HfRh2Al5 [I4/mmm] | DFT-r2SCAN | a-axis lattice constant 4.062 Å | unit-cell edge length c 14.84 Å
EuMg2Al2N4 [Cm] | DFT-r2SCAN | ⟨q_Bader⟩(Eu) 1.41 e | ⟨q_Bader⟩(Mg) 1.68 e | ⟨q_Bader⟩(Al) 2.46 e | ⟨q_Bader⟩(N) -2.42 e
C5H13N3O3 [P-1], biaxially strained by +2% in the (001) plane | PET-OMat-S+D3(BJ) (machine-learned potential) | volume per atom 9.2 Å^3/atom; vs expt.: unstrained C5H13N3O3 (P-1): volume 9.02 Å³/atom (120 K, diffraction)
LiAgCdSiSe3Te [P1] | HISS+SOC | m_e* 0.19 mₑ
GeVO4 [I41md], 600 K | r2SCAN+U | 50% thermal conductivity accumulation frequency 105 1/cm | 90% thermal conductivity accumulation frequency 315 1/cm
Fe3Al8 (001) [C2/c], top layer Al, then Fe, Al and Al | DFT-r2SCAN | WF 4.14 eV
BiCdSe2Br [Pnma] | r2SCAN+rVV10 | Pugh ratio (K/G) 2.37 | longitudinal wave speed c_L 3.07 km/s | transverse speed of sound 1.59 km/s | average sound velocity 1.78 km/s | Debye temperature (Θ_D) 177 K | κ_ph,min 0.39 W/m·K
K3Cl2Br [P-3m1] | DFT (LDA) | ΔH_f -2.09 eV/atom
Ba3Zn2In4 [C2/m] | DFT-r2SCAN | volume per atom 31.3 Å^3/atom
Ba5Sr4Mg [P4/mmm] | DFT-HSE06 (remark: doubtful: it includes the strain energy of another functional's geometry) | ΔH_f -0.01 eV/atom
Ba2ZnAs2 [Cmc21] | r2SCAN+rVV10 | root-mean-square displacement of barium atoms along a at 298 K 0.102 Å | root-mean-square displacement of barium atoms along b at 298 K 0.117 Å | u_rms,∥c(Ba, 298 K) 0.124 Å | root-mean-square displacement of zinc atoms along a at 298 K 0.102 Å | root-mean-square displacement of zinc atoms along b at 298 K 0.133 Å | u_rms,∥c(Zn, 298 K) 0.124 Å
ScVPd14 [P4/mmm], neutral palladium monovacancy (v_Pd) (site 4 of 5), 32-site supercell, all Δμ = 0 relative to the elemental phases | PET-OMat-S (machine-learned potential) | defect formation enthalpy ΔH_f 1.45 eV
RhCu7 [Fm-3m] | DFT-r2SCAN | 4d-projected electron count per Rh site in the occupied bands 8.7 | occupied Rh 4d band centre relative to E_F -2.27 eV | 3d-projected electron count per Cu site in the occupied bands 9.8 | occupied Cu 3d band centre relative to E_F -2.76 eV
Hg5Te4Se [R3m] | r2SCAN+rVV10 | Hg 5d PDOS at E_F (states/eV/Hg atom) 0.002 | Te 5s PDOS at E_F (states/eV/Te atom) 0.00 | Te 5p PDOS at E_F (states/eV/Te atom) 0.028 | Se 4p PDOS at E_F (states/eV/Se atom) 0.006
HfZr3STe7 [P3m1], under 6 GPa | r2SCAN+rVV10 | electronic density of states near the Fermi level (within about 0.4 eV) 0.289 states/eV per atom
SO2F2 [P41212] | r2SCAN+rVV10 shifted to the HSE06 gap | direct optical absorption onset E_onset at 1 μm⁻¹ 8.57 eV | calculated onset energy in excess of the band gap E_g 0.24 eV | direct optical absorption onset E_onset at 10 μm⁻¹ 9.98 eV | linear absorption coefficient (direct transitions, 589 nm) 0.00 per μm | ideal solar cell efficiency η (thickness L = 0.5 μm, direct absorption) 0.0 %
wurtzite GaN [P63mc], As on N's site next to Ge on Ga's site | DFT-HSE06 | defect magnetic moment μ in the q = +1 state 0 μB
NaNiMn12Fe3W6O36 [P1] | r2SCAN+U | maximum local moment m_max 4.19 μB | μ_0M 0.29 T | energetic preference for ferromagnetism over the lowest-lying alternative ordering -58 meV per magnetic atom
omeiite (OsAs2) [Pnnm] | DFT-r2SCAN | Frohlich constant for electrons 0.437 | electron-polaron binding energy E_b 14 meV | polaron mass for electrons 0.93 mₑ | Fröhlich polaron coupling constant for holes 0.482 | hole-polaron binding energy E_b 15 meV | polaron effective mass m_p* (holes) 1.1 mₑ
Ba3Au3Zn2 [Cmcm] | DFT-r2SCAN | stiffness matrix element C44 8.1 GPa | stiffness matrix element C55 13.1 GPa | stiffness matrix element C66 13.0 GPa
Sc3Mg3Pd2Au [P-62m] | DFT-r2SCAN | principal EFG component V_zz at the Sc site 1.18 ×10²¹ V/m² | asymmetry parameter of the electric field gradient at Sc 0.38 | absolute value of the nuclear quadrupole coupling constant of scandium 6.28 MHz | frequency of the uppermost Sc NQR line 1.33 MHz | principal EFG component V_zz at the Mg site -0.37 ×10²¹ V/m² | asymmetry parameter of the electric field gradient at Mg 0.82
Ag2CuAsS4 [I-4] | DFT-HSE06 | calculated largest energy gap near the Fermi level 1.547 eV | calculated gap between the highest occupied and lowest unoccupied levels 1.547 eV
SiP [R-3m], 2D slab, N = 3 layers | HSE06+D3 | cleavage energy 0.23 J/m²
YTi2Ni9 [P4/mmm] | DFT-r2SCAN | worst-axis ρ_0λ 25.0 ×10⁻¹⁶ Ω m²
RbK2H2F [I4/mmm] | M08-SO | calculated minimum direct band gap 6.784 eV
amorphous nickel-niobium-molybdenum (60 at.% Ni, 31 at.% Nb and 9 at.% Mo) | DFT-r2SCAN (remark: a learned potential made the glass) | c_v (harmonic, 100 K) 0.205 kJ/(kg K) | c_v (harmonic, 150 K) 0.266 kJ/(kg K) | c_v (harmonic, 200 K) 0.296 kJ/(kg K) | c_v (harmonic, 250 K) 0.311 kJ/(kg K) | c_v (harmonic, 300 K) 0.320 kJ/(kg K) | c_v (harmonic, 400 K) 0.330 kJ/(kg K)
RbVF3 [Pm-3m] | r2SCAN+U | modulus of rigidity 41.1 GPa | Young's modulus (Y) 104 GPa | Poisson's ratio 0.27 | crystal density 4.37 g/cm³ | modulus of hydrostatic compression 75.1 GPa | Ranganathan–Ostoja-Starzewski anisotropy index 0.63
AgVGe [P4/nmm], on the lattice of MgVGe | DFT-HSE06 | calculated VBM–CBM gap 0.00 eV
Cr4Mn2Ga3C3 [C2/c] | DFT-r2SCAN | volume per atom 11.5 Å^3/atom
Bi2GaSbTe6 [P1] | r2SCAN+rVV10 (remark: doubtful) | m_e* 0.28 mₑ
Ni2Rh [Cmcm] | DFT-r2SCAN | logarithmic volume derivative of the magnetic moment 0.61 | modulus of hydrostatic compression 227 GPa
NiAuSi2 [P-3m1] | DFT-r2SCAN | Ni 3d PDOS at E_F (states/eV/Ni atom) 0.43 | Au 5d PDOS at E_F (states/eV/Au atom) 0.15 | Si 3p PDOS at E_F (states/eV/Si atom) 0.32